Computed values

Zn2Si in Fm-3m, #225 by GGA-PBEsol (remark: without LO-TO splitting) => highest optical phonon frequency at Γ 250 cm^-1
CdHgC4N4Se3S in P1 by MACE-MPA-0 (machine-learned potential) (remark: without LO-TO splitting) => highest optical phonon frequency at Γ 2152 cm^-1
BaAg2InSe4 in I-42m, #121 by PET-OMAD-S (machine-learned potential) (remark: without LO-TO splitting) => highest optical phonon frequency at Γ 204 cm^-1
ordered AgTe0.5S0.5 in Cmc2_1, #36 by MACE-MPA-0 (machine-learned potential) (remark: without LO-TO splitting) => highest optical phonon frequency at Γ 249 cm^-1
Ga2AlPAs2 in P3m1, #156, +0.75% (0001) biaxial strain by GGA-PBEsol (remark: without LO-TO splitting) => highest optical phonon frequency at Γ 403 cm^-1
LiEuPSe4 in Ama2, #40 by PBEsol+U (remark: without LO-TO splitting) => highest optical phonon frequency at Γ 431 cm^-1
Li2GeF6 (lithium hexafluorogermanate) in P-31m, #162 by r²SCAN (remark: without LO-TO splitting) => highest optical phonon frequency at Γ 619 cm^-1
VGa in Cmcm, +0.75% biaxial strain in the (001) plane by GGA-PBEsol (remark: without LO-TO splitting) => highest optical phonon frequency at Γ 309 cm^-1
Mg2CdSnSe4 in Pmm2, #25 by MACE-MPA-0 (machine-learned potential) (remark: without LO-TO splitting) => highest optical phonon frequency at Γ 213 cm^-1
GdInO3 (gadolinium indate) in P6_3cm, #185 by GGA-PBEsol (remark: without LO-TO splitting) => highest optical phonon frequency at Γ 615 cm^-1 [expt.: highest zone-centre phonon = 607 cm⁻¹ (powder, Raman scattering)]
zinc-blende Si0.5Ge0.5 by PET-OMAD-S (machine-learned potential) (remark: without LO-TO splitting) => highest optical phonon frequency at Γ 403 cm^-1 [expt.: Si0.5Ge0.5 (diamond-type random alloy, Fd-3m): highest zone-centre phonon = 490 cm⁻¹ (film, 300 K, Raman scattering)]
RuNiGaMg in Pmmm, #47 by BEEF-vdW (remark: without LO-TO splitting) => highest optical phonon frequency at Γ 353 cm^-1